First-principles data

ordered Mg₀.₅Cd₀.₅O (space group Fd3̄m) by r2SCAN => magnetic moment 0.00 μB per atom
Pt₄Ga₃ (space group P4/mmm) by r2SCAN => magnetic moment 0.00 μB per atom
Na₂LiAuTe₂ (space group Ibam) by r2SCAN => magnetic moment 0.00 μB per atom
PtVO₄ (space group I4₁md) by r²SCAN+rVV10 => magnetic moment 0.00 μB per atom
LiAgSn₂Te₃ (space group R3m) by r2SCAN => magnetic moment 0.00 μB per atom
perovskite EuMoO₃ by PBE => magnetic moment 0.00 μB per atom; vs measured: EuMoO3 (perovskite, Pm-3m): saturation moment per atom 1.36 μB (film, in a saturating field, SQUID magnetometry)
LiV₄O₅ (space group I4/m) by r2SCAN => magnetic moment 0.00 μB per atom
K₆CdO₄ (space group P6₃mc) by r2SCAN => magnetic moment 0.00 μB per atom
PbS (space group R3m) by r2SCAN => magnetic moment 0.00 μB per atom